First-principles data

compound; space group; case; functional; result; experiment
B1 lithium bromide; -; -; r²SCANh; B_0 28 GPa; bulk modulus = 24.3 GPa (piston volume)
ZrHf2Ge3Sb2Te; Pnma, No. 62; -; r²SCAN+rVV10; "shear modulus μ 73 GPa; modulus of elasticity in tension 178 GPa"; -
Mn2CaAs2; P-3m1, No. 164; neutral vacant calcium site, Ca-rich conditions; DFT-r2SCAN; "formation energy before geometry optimization 3.62 eV; Δμ_tot 0.0 Bohr magnetons"; -
Ga6Mg2Ge; Immm, No. 71; -; DFT-r2SCAN; "mean atoms-in-molecules (AIM) charge on Mg 1.52 e; mean atoms-in-molecules (AIM) charge on Ga -0.37 e; mean atoms-in-molecules (AIM) charge on Ge -0.81 e"; -
ZrCeLiS4; Imma, No. 74; -; DFT-r2SCAN; "cerium 5d occupation number per atom 1.7; cerium 4f occupation number per atom 1.1; zirconium 4d occupation number per atom 2.5; sulfur 3p occupation number per atom 4.7; occupied S 3p band centre relative to E_F -3.46 eV"; -
Sr2FeCrAsO3; P4/nmm; at 300 K; DFT-r2SCAN; "median v_g of heat-carrying phonons along the κ_max direction 2.1 km/s; median phonon scattering time for heat-carrying modes in the direction of best heat conduction 11 ps"; -
C34H20N2O8; P-1, No. 2; -; r²SCAN+rVV10; "principal EFG component V_zz at the N site -7.25 ×10²¹ V/m²; N quadrupolar asymmetry parameter η_Q 0.24; magnitude of C_Q(N) 3.58 MHz; maximum nitrogen nuclear quadrupole resonance (NQR) frequency 2.90 MHz"; -
SrPd2P2; I4/mmm; -; DFT-r2SCAN; "Drude plasma frequency 5.0 eV; Fermi-surface rms of the electron group velocity 0.68 ×10⁶ m/s; DOS at E_F summed over both spin channels 0.36 per eV per atom; electron–phonon coupling constant λ 0.53; transport electron-phonon coupling constant 0.54; λ_tr-weighted median phonon energy 9.8 meV"; electron–phonon coupling constant = 0.42 (single crystal, by McMillan's formula)